Simulation summary

Task: estimate the r²SCAN result for Ta3Al in Cmcm.
Answer: cell volume per atom 17.3 Å^3/atom

Task: estimate the r²SCAN result for In2BeS4 in Pnma.
Answer: cell volume per atom 20.5 Å^3/atom

Q: What does GGA-PBEsol give for Sn2MnMo3C2 in P3m1?
A: The cell volume per atom is 13.8 Å^3/atom.

Q: What does SCAN give for chalcopyrite silver aluminum selenide?
A: The cell volume per atom is 24.4 Å^3/atom.
Experiment gives AgAlSe2 (I-42d) a volume of 23.83 Å³/atom (diffraction).

Q: What does PET-OMat-S (machine-learned potential) give for CuAuCo2N in P4/mmm (remark: not the ground state)?
A: The cell volume per atom is 11.5 Å^3/atom.

Q: What does GGA-PBEsol give for SnAlSc6C2 in Fm-3m?
A: The cell volume per atom is 17.9 Å^3/atom.

Q: What does r²SCAN give for Ir2VTi5 in P-4m2?
A: The cell volume per atom is 15.3 Å^3/atom.

Task: estimate the r²SCAN result for Sc3K3PoSe5 in P21/m.
Answer: cell volume per atom 27.5 Å^3/atom

Q: What does r²SCAN give for HoIrSi3 in I4mm?
A: The cell volume per atom is 16.9 Å^3/atom.

Q: What does MACE-MPA-0 (machine-learned potential) give for MgMnNi2N in P4/mmm?
A: The cell volume per atom is 11.6 Å^3/atom.

Q: What does GGA-PBEsol give for Lu3HfN4 in Pm-3m?
A: The cell volume per atom is 12.4 Å^3/atom.

Task: estimate the rVV10 result for C4H7N3Te2 in P21/c (remark: doubtful: the cells may differ in a second way, such as a distortion that only some of them made, so their differences needn't come from the stated change).
Answer: cell volume per atom 13.1 Å^3/atom

Q: What does r²SCAN give for TaSiP in P4/nmm?
A: The cell volume per atom is 15.1 Å^3/atom.

Task: estimate the GGA-PBEsol result for MgNi2Al in Fm-3m.
Answer: cell volume per atom 12.5 Å^3/atom

Q: What does rMS-RPBEl give for Sc2S in P-3m1?
A: The cell volume per atom is 21.3 Å^3/atom.

Q: What does GAM give for L21 AlCo2Nb (under 4 GPa)?
A: The cell volume per atom is 12.9 Å^3/atom.